Calculated properties

| compound | space group | case | expt. | method | remark | result |
|---|---|---|---|---|---|---|
| CaPtGeSi | Cmcm | - | - | DFT-r2SCAN | - | elastic tensor component C44 46.0 GPa; elastic tensor component C55 33.9 GPa; elastic tensor component C66 26.6 GPa |
| Cu2NiSnS4 | #1 | - | - | DFT-r2SCAN | - | magnetization M 0.00 μB per atom |
| NiPd4Zn3 | #123 | - | - | r2SCAN + SOC | - | total spin magnetisation (μ₀M_spin) 0.08 T |
| CsRhF6 | #148 | - | - | DFT-r2SCAN | - | cesium electric field gradient (V_zz) 2.34 ×10²¹ V/m²; asymmetry parameter of the electric field gradient at Cs 0.96; absolute value of the nuclear quadrupole coupling constant of cesium 0.194 MHz; maximum cesium nuclear quadrupole resonance (NQR) frequency 0.038 MHz; rhodium electric field gradient (V_zz) 24.4 ×10²¹ V/m²; asymmetry parameter of the electric field gradient at Rh 0.31 |
| MgMnPt4Al2 | #166 | - | - | DFT-r2SCAN | elastically unstable | volumetric mass density 12.9 g/cc |
| RbPSe2S | #71 | at a temperature of 300 K | - | r2SCAN+rVV10 | - | cubic-to-harmonic force ratio in percent at classical thermal displacements 19; four-phonon scattering as a percentage of all scattering of heat-carrying phonons 32; coherence contribution to lattice thermal conductivity in percent 24 |
| BeO | #186 | vacancy-assisted diffusion of substitutional Zn on Be sites, wurtzite, 2- charge state | - | DFT-HSE06 | - | migration barrier within the (0 0 1) plane 1.71 eV; highest transition state energy for dopant hopping 0.75 eV |
| AcNiIrO6 | #149 | - | - | r2SCAN+U | - | ⟨V_Bader⟩(Ni) 7.6 Å^3; ⟨V_Bader⟩(Ac) 22.4 Å^3; ⟨V_Bader⟩(Ir) 10.7 Å^3; ⟨V_Bader⟩(O) 13.6 Å^3 |
| YMg5Pd6 | #10 | - | - | DFT-r2SCAN | - | real part of the relative permittivity at 633 nm -10; optical dielectric constant (imaginary part, 633 nm) 11 |
| Cu(SCN)2 | #2 | - | band gap 1.3 eV (triclinic chain structure, powder, diffuse reflectance) | DFT-HSE06 | - | calculated band gap 2.27 eV |
| YZn6Sb | P4/mmm | - | - | MACE-MPA-0 (machine-learned potential) | - | lowest Γ-point phonon frequency excluding acoustic modes (imaginary reported as negative) -35.93 cm^-1 |
| Ba4MnRuO8 | #65 | Ru 3d core-level photoemission, reference: ruthenium, in space group 194 | - | DFT-r2SCAN | - | initial-state core-level shift 2.13 eV |
| RbSrBiBr6 | #149 | - | - | PET-OMAD-S (machine-learned potential) | without LO-TO splitting | ω_max(Γ) 157 cm^-1 |
| Al2InGaPSb3 | #38 | - | - | DFT (LDA) | - | lowest Γ-point phonon frequency excluding acoustic modes (imaginary reported as negative) 29.74 cm^-1 |
| Lu4Hf3O12 | #2 | - | - | DFT-r2SCAN | - | elastic tensor component C44 98.3 GPa; elastic tensor component C55 96.1 GPa; elastic tensor component C66 99.6 GPa; elastic tensor component C14 -11.1 GPa; elastic tensor component C15 0.9 GPa; elastic tensor component C16 3.4 GPa |
| needle-like SrHfSe3 | #62 | - | - | r2SCAN+rVV10 | - | hole effective mass along a 0.27 mₑ; effective hole mass parallel to b 0.44 mₑ; hole eff. mass (c direction) 1.2 mₑ |
| BaGeB2Se6 | #1 | at a temperature of 600 K | - | DFT-r2SCAN | - | κ_L 0.99 W/m-K; κ_lat without phonon-isotope scattering 1.0 W/m-K; lattice thermal conductivity κ_L for 100 nm grains 0.81 W/m-K; lattice heat diffusivity 0.58 mm²/s; volumetric heat capacity at constant volume 1.71 MJ/(m³ K); heat-capacity-weighted anharmonic phonon linewidth as a percentage of frequency 2.9 |
| ZnIn6Ga | Amm2 | - | - | DFT-r2SCAN | - | atomic volume 24.0 Å3/atom |
| ZnTiN2 | Pna21 | (110) surface, ending in TiN over N, from the bulk band edges | - | DFT-r2SCAN | - | valence band maximum below the vacuum level 5.05 eV |
| BaCu2SnSe4 | Ama2 | at 300 K | - | r2SCAN+rVV10 | - | cubic-to-harmonic force ratio in percent at classical thermal displacements 24; four-phonon scattering as a percentage of all scattering of heat-carrying phonons 8; coherence contribution to lattice thermal conductivity in percent 12 |
| YTiIr2Al | #119 | - | - | DFT-r2SCAN | - | density of states within about 0.2 eV of the Fermi energy 0.693 states/eV per atom |
| NbPdSi | #62 | - | - | TM | doubtful: it includes the strain energy of another functional's geometry | formation energy per atom -0.79 eV per atom |
| LaRuGe2 | #62 | - | - | DFT-r2SCAN | - | plasma energy ħω_p 2.33 eV; rms electron group velocity at E_F 3.05 ×10⁵ m/s; resistivity–mean free path product (ρλ) 28.7 ×10⁻¹⁶ Ω m²; smallest principal plasma frequency 1.52 eV; largest principal value of ω_p 2.84 eV; product of resistivity and electron mean free path along the most favourable axis 20.0 ×10⁻¹⁶ Ω m² |
| MgPrZn | P-62m | - | - | DFT-PBEsol | - | atomic volume 22.9 Å3/atom |
| Ag2Ir3O8 | #12 | - | - | DFT-r2SCAN | - | ρλ product along the least favorable axis 140 ×10⁻¹⁶ Ω m² |
| Sr4InGa | P-1 | - | - | DFT-r2SCAN | - | volumetric mass density 3.68 g/cc |
| Sr2Ca6Ru | #225 | - | - | DFT-r2SCAN | metallic, and in good metals electrons carry most of the heat | B/G 2.18; longitudinal elastic wave velocity (v_l) 3.36 km s⁻¹; shear wave velocity 1.79 km s⁻¹; v_m 2.00 km s⁻¹; Debye characteristic temperature 172 K; minimum lattice thermal conductivity κ_min 0.32 W/m-K |
| LiHgUCl6 | #149 | - | - | r2SCAN+rVV10 | - | highest spin moment in any atom-centred sphere 1.13 μB |
| brannerite-type MgV2O6 | C2/m | holes | - | HSE06 + SOC | - | absolute Seebeck coefficient S(T = 300 K) at doping level N = 1e+18 cm⁻³ 714 μV/K; absolute Seebeck coefficient S(T = 300 K) at doping level N = 1e+19 cm⁻³ 516 μV/K; absolute Seebeck coefficient S(T = 300 K) at doping level N = 1e+20 cm⁻³ 318 μV/K; absolute Seebeck coefficient S(T = 300 K) at doping level N = 1e+21 cm⁻³ 131 μV/K |
| Nb2NiGa3 | #194 | - | - | DFT-r2SCAN | - | ε″ (interband, 3 eV) 14; ε″ (interband, 5 eV) 13 |
| Na3TcBr7 | #8 | - | - | r2SCAN+rVV10 | - | electron density-of-states effective mass 6.6 mₑ; 300 K effective density of conduction-band states N_C 4.3e+20 cm⁻³; energy of the next same-spin conduction band above the lowest conduction band 0.00 eV; m_h 24 mₑ; density of states effective mass of holes 11 mₑ; effective valence band density of states (300 K) 9.2e+20 cm⁻³ |
| K3NdDy2Se6 | C2/m | - | - | r2SCAN+rVV10 shifted to the HSE06 gap | - | refractive index n for 589 nm light polarised normal to (001) 2.31; b-axis refractive index at 589 nm 2.49; refractive index for 589 nm light polarised parallel to the a-axis 2.49 |